GaAl2N3 (gallium aluminum nitride) in Cmc21, no. 36, C_N (next to 2 Al and 2 Ga), 1/18 substitution / PBEsol / computed widest DOS gap near the Fermi level EF 2.759 eV / computed occupied-unoccupied gap 0.000 eV; vs experimental value: GaAl2N3 (alloy, P63mc): band gap 4.87 eV (film, optical transmittance and reflectance)
HfTiC2 (hafnium titanium carbide) in P4/nmm, no. 129 / PBE / V/N 11.5 Å³/atom
ZnSiAs2 in Pna21 / HSE06 / net spin moment 0.00 μB/atom
Sc2Pt3Si2 (scandium platinum silicide) in Pbam, no. 55 / r²SCAN / square root of the Fermi-surface average of v_F² 3.59 10⁵ m/s